First-principles data

[r2SCAN+rVV10] CsHg2Br4 (P1): avg. Bader vol. (Cs) = 40.7 Å³, avg. Bader vol. (Hg) = 26.7 Å³, avg. Bader vol. (Br) = 38.1 Å³
[DFT-r2SCAN] monoclinic PtCuZn3 (C2/c): E_form = -0.33 eV per atom
[r2SCAN+rVV10 with HSE06 band edges] TiNBr/ZnPS3 heterobilayer (remark: this method failed a lab check: barrier for holes): valence-band offset (ZnPS3 minus TiNBr) = 0.196 eV
[r2SCAN+rVV10] melt-quenched amorphous Ge19Sb25Se56 (remark: a learned potential made the glass; its conductivities tend to be high): Cahill-Watson-Pohl minimum thermal conductivity at T = 300 K = 0.28 W/(m·K), Cahill–Pohl κ_min in the high-temperature limit = 0.28 W/(m·K), longitudinal acoustic (LA) sound velocity vLA = 2.31 km/s, transverse sound speed cT = 1.28 km/s
[DFT-r2SCAN] monoclinic GdMoN3 (C2/c): electron mass 22° off the [10−1] direction = 1.3 m₀, effective mass of electrons along the crystallographic b axis = 2.7 m₀, electron mass 10° off the [101] direction = 4.2 m₀
[DFT-r2SCAN] tetragonal RbK2PtO4 (I-4m2): absolute local spin moment on Pt including SOC = 0.81 μB, absolute local spin moment on O including SOC = 0.38 μB
[r2SCAN+rVV10] tetragonal Ba2InBi4 (I4/mmm): number of 5p electrons per barium atom in filled states = 6.0, DOS-weighted average of E − EF over occupied Ba 5p states = -13.72 eV, number of 5s electrons per indium atom in filled states = 1.8, DOS-weighted average of E − EF over occupied In 5s states = -4.71 eV, number of 5p electrons per indium atom in filled states = 1.8, number of 6s electrons per bismuth atom in filled states = 1.9
[r2SCAN+rVV10 with HSE06 band edges] Pmmn Cu3Sn(001) on F-43m BeTe(100) (remark: this method failed a lab check: a barrier's change between two metals on one substrate): electron barrier height = 1.75 eV, hole barrier height = 0.64 eV
[r2SCAN+rVV10] tetragonal Rb2MgCl4 (I4/mmm): energy separation between the two highest valence bands = 0.00 eV
[r2SCAN+rVV10] ScPSe3S (P-1): volume = 24.4 Å³/atom
[DFT-r2SCAN] WMnB2 (Amm2): net spin moment = 0.00 Bohr magnetons per atom
[DFT-r2SCAN] monoclinic Fe3W4N8 (C2/m): minimum Fe–N interatomic distance = 2.03 angstrom, minimum W–N interatomic distance = 2.05 angstrom
[r2SCAN+rVV10] triclinic C16H20N4O4 (P-1): E_form = -0.26 eV per atom
[r2SCAN+U] orthorhombic MgNiCrO(PO4)2 (Pnma): hole effective mass along b = 1.9 m₀, mh* (∥ c) = 20 m₀, hole effective mass along [100] = 23 m₀
[MACE-MPA-0 (machine-learned potential)] rhombohedral SrHgC2O6 (R-3): volume = 13.9 Å³/atom
[HSEsol] Zn4SeSPo2 (I-4): calculated band gap = 1.30 eV
[r2SCAN+D3(BJ)] monoclinic C12H8AuN5O3 (C2): volumetric mass density = 2.378 g/cm^3, mean distance to the closest neighbouring atom = 1.188 angstrom, length of lattice vector a = 26.21 angstrom, b = 7.001 angstrom, lattice constant c = 3.563 angstrom, β (conventional cell) = 93.76 °
[DFT-r2SCAN] orthorhombic Ba3Ru2Sn7 (Cmmm): spectral reflectance R(λ) at 450 nm = 45 %, spectral reflectance R(λ) at 550 nm = 47 %, spectral reflectance R(λ) at 633 nm = 49 %, spectral reflectance R(λ) at 650 nm = 51 %
[r2SCAN+rVV10 shifted to the HSE06 gap] orthorhombic RbBa2USe5 (Immm): RI at 589 nm (along a) = 2.86, RI at 589 nm (along b) = 2.80, refractive index nc at 589 nm = 2.86
[r2SCAN+rVV10] OsBrCl3 (P21/c), 189Os Mössbauer spectrum: Os Mössbauer isomer shift with respect to the ¹⁸⁹Ir source = 1.07 mm/s
[r2SCAN+rVV10 with HSE06 band edges] orthorhombic La2S3 (Pnma), sulfur self-interstitial (S_i), in the growth that favours it most: defect formation energy at the valence band maximum (q = +2) = 0.56 eV, defect formation energy at the valence band maximum (q = 0) = 1.81 eV, defect formation energy at the valence band maximum (q = -2) = 4.96 eV
[r2SCAN-L] orthorhombic NaFeF3 (Cmcm): density of states N(E) averaged over approximately EF ± 0.4 eV = 0.388 states/eV per atom, spin polarization ratio near the Fermi energy = -100 %, maximum spin magnetic moment on a single atom = 3.663 μB [experiment: NaFeF3 (Pnma): ordered moment 4.25 μB (for Fe, at 2 K, by neutron diffraction, on a powder)]
[r2SCAN with HSE06 band edges] monoclinic Cu2HfSe3 (C2/m), interstitial hydrogen atom (H_i), in the growth that favours it most: defect formation energy at the valence band maximum (q = +1) = 1.14 eV, defect formation energy at the valence band maximum (q = 0) = 2.15 eV, defect formation energy at the valence band maximum (q = -1) = 2.78 eV
[r2SCAN+rVV10] orthorhombic PaS2I (Pmmn): specific heat at constant volume at 298 K = 0.221 kJ/(kg K)
[DFT-r2SCAN] orthorhombic Cu2GaF6 (Pnnm): F_vib including zero-point energy at 50 K = 46 meV per atom, F_vib including zero-point energy at 100 K = 43 meV per atom, F_vib including zero-point energy at 200 K = 29 meV per atom, F_vib including zero-point energy at 298 K = 6 meV per atom, F_vib including zero-point energy at 600 K = -105 meV per atom, F_vib including zero-point energy at 1000 K = -311 meV per atom
[r2SCAN+rVV10] trigonal Cs3Sb2Br6Cl3 (P-3m1): n-type DOS effective mass = 0.55 m₀, conduction band effective density of states Nc at 300 K = 1e+19 cm⁻³, gap to the next-higher conduction band = 0.35 eV, effective hole mass = 0.88 m₀, hole density-of-states effective mass = 1.8 m₀, Nv at 300 K = 6e+19 cm⁻³
[r2SCAN+U+rVV10 shifted to the HSE06 gap] Cr3O8 (C2/m): calculated onset–gap separation (E_onset − E_gap) = 0.01 eV, photon energy hν at the 10 per micron onset of direct absorption = 2.62 eV, α at 589 nm (direct transitions only) = 2.4 per μm, maximum theoretical PV efficiency for a 0.5-micrometer-thick absorber (direct absorption only) = 20.6 %
[DFT-r2SCAN] Rb3AgPb2F9 (P-3m1): D(EF) with spin-orbit interaction = 0.17 per eV per atom
[DFT-r2SCAN] tetragonal CaPt2Al2 (I4/mmm), (101) facet, terminated by half a layer of Ca over Al: work function = 3.25 eV
[DFT-PBEsol] orthorhombic Mg5S3SeTe (Imm2), at 0.5 GPa (remark: without LO-TO splitting): highest Γ-point phonon frequency = 374 cm^-1
[DFT-r2SCAN] hexagonal Ti2AlN (P63/mmc): temperature coefficient of resistance (TCR) at 300 K = 0.46 % per K, resistivity ρ at T = 77 K = 0.96 μΩ-cm, 8 nm wire resistivity at 300 K along the best of three axes = 29 μΩ-cm, electronic mean free path λ at T = 300 K weighted by contribution to the current = 8.3 nm, transport relaxation time τtr (Drude model, 300 K) = 18 fs, electronic thermal conductivity from the Wiedemann–Franz law at 300 K = 41 W/(m·K)
[DFT-r2SCAN] tetragonal ScVGe (I4/mmm): volumetric mass density = 5.26 g/cm^3, energy relative to competing phases = -20 meV per atom, cohesive energy (E_coh) = 4.90 eV per atom, DOS(EF) = 0.46 per eV per atom